scandium orthoaluminate perovskite in Pnma, #62 / GW (G0W0 from r2SCAN) / calculated band gap: 7.70 eV
trigonal Li2Nb2Se3S(11-20) in P3m1, #156, 6.9 Å film / HSE06 / calculated band gap: 0.16 eV
monoclinic La4N2Te3 in C2/m, #12 / HSE06 / calculated band gap: 1.39 eV
CaSbAsO6 in P-31c / HSE06 / calculated band gap: 5.09 eV
trigonal ZrTiSe2Te2 in P-3m1, #164 / v2-sregTM / calculated band gap: 0.00 eV
trigonal BaFeTeO6(11-20) in P312, #149, 10.2 Å film / HISS / calculated band gap: 2.45 eV
Bi0.733Sb1.267Te3 in R-3m, #166, random alloy / HSE06 / calculated band gap: 0.56 eV
triclinic Ge3SiC2 in P1, #1, at 5 GPa / SCAN / calculated band gap: 0.00 eV
orthorhombic MgCdZnHgTe4 in Pmm2, #25 / HSE12s / calculated band gap: 1.52 eV
tetragonal Yb5Ag3 intermetallic in I4/mcm, #140 / r²SCAN / calculated band gap: 0.00 eV
cubic cobalt titanium sulfide CoTi2S4 in Fd-3m, #227 / HSE06 / calculated band gap: 0.75 eV
cubic YRhAgIn intermetallic in F-43m, #216 / r²SCAN / calculated band gap: 0.00 eV
Zn3S2Se in I-4m2, -0.5% biaxial strain in the (100) plane / r²SCAN / calculated band gap: 2.33 eV
FrCs3I4 in Cmmm, on the lattice of FrCs3Br4 / HSE06 / calculated band gap: 5.16 eV
alpha-gallium(III) phosphate / HSE06 / calculated band gap: 6.69 eV [lab value: band gap 7.1 eV]
trigonal radium strontium antimonide RaSr2Sb2 in P-3m1, #164 / HSE06 / calculated band gap: 1.86 eV